| Compound | Symmetry | Case | Functional | Remark | Result | measured |
|---|---|---|---|---|---|---|
| Rh5W | Amm2 | - | r2SCAN meta-GGA | - | length of lattice vector a 4.351 Å; lattice constant b 2.735 Å; lattice constant c 14.13 Å | - |
| PdCsC2N2Br | I4/mmm | pressure: 8 GPa | HSE06 hybrid DFT | - | length of lattice vector a 7.050 Å; lattice constant c 11.55 Å; crystallographic density D_x 4.297 g cm⁻³; mean NN distance 1.845 Å; minimum first-shell distance around C 1.149 Å; maximum first-shell C–neighbour separation r_max 1.149 Å | - |
| CsCl-type caesium bromide | Pm-3m | - | GGA-PBE | - | length of lattice vector a 4.390 Å | a = 4.286 Å (CsCl type, 298 K) |
| sodium lutetium sulfide (NaLuS2) | R-3m | -1.5% biaxial strain parallel to (0001) | r2SCAN meta-GGA | - | length of lattice vector a 3.827 Å; lattice constant c 20.01 Å; crystallographic density D_x 5.144 g cm⁻³; mean NN distance 2.722 Å; minimum first-shell distance around S 2.673 Å; maximum first-shell S–neighbour separation r_max 2.870 Å | unstrained NaLuS2 (R-3m): a = 3.891 Å (X-ray diffraction) |
| CuAuSi | F-43m | - | r2SCAN meta-GGA | - | length of lattice vector a 5.743 Å; crystallographic density D_x 10.12 g cm⁻³; mean NN distance 2.487 Å; smallest interatomic separation 2.487 Å | - |
| Bi2I4O13 | P212121 | - | DFT-LDA | - | length of lattice vector a 5.515 Å; lattice constant b 12.139 Å; lattice constant c 16.511 Å | a = 5.683, b = 12.394, c = 16.849 Å (163 K, diffraction, on the paper's own axes) |
| Al2In3AsSb4 | C2 | bismuth incorporated on the antimony sublattice (Bi_Sb) (site 3 of 4), substitution level 1/12 | r2SCAN meta-GGA | - | length of lattice vector a 6.317 Å; lattice constant b 31.61 Å; lattice constant c 4.457 Å; average distance from the impurity site to the 4 nearest atoms 2.746 Å; atomic volume change ΔΩ/Ω_0 0.595 % | - |
| YB | R-3m | - | r2SCAN meta-GGA | - | length of lattice vector a 3.347 Å; lattice constant c 21.30 Å; crystallographic density D_x 4.808 g cm⁻³; mean NN distance 2.306 Å | - |
| Rb2I2Cl11F | Cm | dopants far apart | GGA-PBEsol | - | length of lattice vector a 25.86 Å; lattice constant b 7.621 Å; lattice constant c 13.66 Å; closest separation of the F atom pair 6.295 Å | - |
| C6H8N2O2 | P21/c | +1.2% biaxial strain parallel to (001) | r2SCAN+D3(BJ) | - | length of lattice vector a 4.006 Å; lattice constant b 8.997 Å; lattice constant c 8.723 Å; crystallographic density D_x 1.513 g cm⁻³; mean NN distance 1.163 Å; minimum first-shell distance around N 1.286 Å | C6H8N2O2 (P21/c): a = 3.997, b = 8.918, c = 8.925 Å (single crystal, 173 K, single-crystal X-ray diffraction, on the paper's own axes) |
| Pb5Se2Te3 | Immm | - | r2SCAN meta-GGA | - | length of lattice vector a 4.512 Å; lattice constant b 6.418 Å; lattice constant c 22.60 Å; crystallographic density D_x 8.001 g cm⁻³; mean NN distance 3.140 Å | - |
| TaV5Nb | P-1 | at 20 GPa | r2SCAN meta-GGA | - | length of lattice vector a 5.207 Å; lattice constant b 6.646 Å; lattice constant c 6.712 Å; crystallographic density D_x 9.335 g cm⁻³; mean NN distance 2.481 Å; minimum first-shell distance around V 2.420 Å | - |
| Ag2Sc | I4/mmm | - | DFT-LDA | - | length of lattice vector a 3.463 Å; lattice constant c 8.675 Å | a = 3.519, c = 8.992 Å (MoSi2 type) |
| GaYF6 | Fm-3m | - | r2SCAN meta-GGA | - | length of lattice vector a 8.111 Å; crystallographic density D_x 3.393 g cm⁻³; mean NN distance 1.921 Å; minimum first-shell distance around Y 2.170 Å; maximum first-shell Y–neighbour separation r_max 2.170 Å | - |
| HfTi3O8 | Cm | -2% biaxial strain in the (001) plane | r2SCAN meta-GGA | - | length of lattice vector a 10.33 Å; lattice constant b 3.769 Å; lattice constant c 7.740 Å; crystallographic density D_x 5.265 g cm⁻³; mean NN distance 1.930 Å; minimum first-shell distance around O 1.909 Å | - |
| In2PAs | Pmc21 | - | HSE06 hybrid DFT | - | length of lattice vector a 4.237 Å; lattice constant b 7.337 Å; lattice constant c 6.948 Å; crystallographic density D_x 5.159 g cm⁻³; mean NN distance 2.576 Å; smallest interatomic separation 2.556 Å | - |
| AlGaPSb | Pmc21 | - | HSE06 hybrid DFT | - | length of lattice vector a 4.095 Å; lattice constant b 7.092 Å; lattice constant c 6.743 Å; crystallographic density D_x 4.230 g cm⁻³; mean NN distance 2.449 Å; mean Ga–neighbor distance (4 nearest neighbors) 2.536 Å | - |
| pyrochlore Y2Ti2O7 | Fd-3m | - | GGA-PBEsol | - | length of lattice vector a 10.048 Å | a = 10.09 Å (pyrochlore, X-ray diffraction) |
| TiZn6O8 | Fm-3m | - | HSE06 hybrid DFT | doubtful: two programs disagree under PBEsol | length of lattice vector a 8.561 Å | - |
| sodium octaborate (Na2B8O13) | P21/c | - | optB88-vdW | - | length of lattice vector a 8.352 Å; lattice constant b 17.789 Å; lattice constant c 6.507 Å; angle between the a and c axes 97.95 deg | - |
| TlAgTe | Pnma | +1.6% biaxial strain parallel to (001) | HSE06 hybrid DFT | - | length of lattice vector a 8.893 Å; lattice constant b 4.991 Å; lattice constant c 7.844 Å; crystallographic density D_x 8.392 g cm⁻³; mean NN distance 3.018 Å; minimum first-shell distance around Te 2.823 Å | TlAgTe (Pnma): a = 8.775, b = 4.867, c = 7.763 Å (diffraction, on the paper's own axes) |
| Sn5CdTe6 | C2/m | +2% biaxial strain parallel to (001) | r2SCAN meta-GGA | - | length of lattice vector a 7.892 Å; lattice constant b 13.68 Å; lattice constant c 7.619 Å; crystallographic density D_x 6.329 g cm⁻³; mean NN distance 3.143 Å; minimum first-shell distance around Sn 3.174 Å | - |
| RbCsGeBr4 | I4mm | -2% biaxial strain parallel to (110) | r2SCAN meta-GGA | - | length of lattice vector a 5.476 Å; lattice constant c 17.32 Å; crystallographic density D_x 3.907 g cm⁻³; mean NN distance 2.950 Å; minimum first-shell distance around Br 2.706 Å; maximum first-shell Br–neighbour separation r_max 2.893 Å | - |
| BiV5Zr6C2 | R3m | intermediate pair configuration | r2SCAN meta-GGA | - | length of lattice vector a 8.715 Å; lattice constant c 21.74 Å; closest separation of the Bi atom pair 4.560 Å | - |